Calculated properties

crystal	space group	case	functional	remark	result	lab value
BiSc₅	Cmmm	-	r²SCAN	-	ρλ along the worst axis 27.5 ×10⁻¹⁶ Ω m²; spin polarization P of the electric current -5 %	-
AlMgON	Pca2₁	CB electrons	HSE06+SOC	-	maximum power factor divided by relaxation time at 300 K 2.4 ×10¹⁰ W/(m K² s); maximum power factor divided by relaxation time at 600 K 6.6 ×10¹⁰ W/(m K² s); maximum power factor divided by relaxation time at 900 K 12 ×10¹⁰ W/(m K² s)	-
Tl5Ag4Te4	I4/m	-	r²SCAN	-	density 8.54 g cm⁻³; formation energy with respect to competing phases 37 meV/atom; cohesive energy 2.61 eV atom⁻¹; total density of states (TDOS) at EF 0.12 per eV per atom	-
ZnCu₂Sc₂	Immm	-	r²SCAN	metallic, and in good metals electrons carry most of the heat	Wiedemann–Franz estimate of κe at T = 300 K 21 W m⁻¹ K⁻¹; bulk-to-shear modulus ratio 3.14; longitudinal wave speed cL 4.96 km/s; vt 2.35 km/s; Debye sound velocity vD 2.64 km/s; θ_Debye 308 K; κL,min 0.82 W m⁻¹ K⁻¹	-
stannite SnCoCu₂S₄	-	-	PBE+D3	D3 may have made this false	E_f -0.3 eV atom⁻¹	-
T2-Al₂MgC₂	-	carbon self-interstitial (Cᵢ), at the allowed chemical potentials that minimize its formation energy	r2SCAN with HSE06 band edges	-	formation energy (charge +2, Fermi level at VBM) 2.11 eV; formation energy (charge +1, Fermi level at VBM) 2.82 eV; formation energy (charge 0, Fermi level at VBM) 3.87 eV; formation energy (charge -1, Fermi level at VBM) 5.45 eV; formation energy (charge -2, Fermi level at VBM) 7.36 eV	-
Pd6BiSb	P4/mmm	121Sb Mössbauer spectrum	r²SCAN	-	Sb isomer shift relative to InSb 0.69 mm/s; e²qQ for Sb 0.65 mm/s; EFG Vzz (Sb) -1.47 ×10²¹ V/m²; Sb-site field-gradient asymmetry parameter 0.00	-
AlBa₃O₄	Pnma	-	r²SCAN	-	rms displacement of Ba along the a axis at 298 K 0.093 angstrom; root mean square displacement (RMSD) of Ba along the crystallographic b axis at 298 K 0.090 angstrom; rms thermal displacement of Ba atoms parallel to c at 298 K 0.100 angstrom; rms displacement of Al along the a axis at 298 K 0.078 angstrom; root mean square displacement (RMSD) of Al along the crystallographic b axis at 298 K 0.074 angstrom; rms thermal displacement of Al atoms parallel to c at 298 K 0.080 angstrom	-
Sn₂CdPbTe₄	P2/m	-2.4% strain along [001], no Poisson relaxation	PET-OMat-S (machine-learned potential)	-	lowest zone-center optical phonon frequency (negative if imaginary) 16.73 1/cm	-
CrY₂SbO₇	Imma	-	r2SCAN+U	-	energy above the hull (EAH) 0.0 meV/atom; density 5.82 g cm⁻³; ΔHf (incl. SOC) -2.964 eV atom⁻¹	-
IrTi₅	Cmmm	-	r2SCAN+D4	-	modulus of rigidity 53 GPa; E-modulus 140 GPa	-
MoTe₂	P6̄m2	P = 2 GPa	evGW0@PBEsol	-	calculated minimum direct band gap 1.477 eV; median optical transition energy 3.728 eV	MoTe2 (P63/mmc) at ambient pressure: smallest direct gap = 1.06 eV (spectroscopic ellipsometry)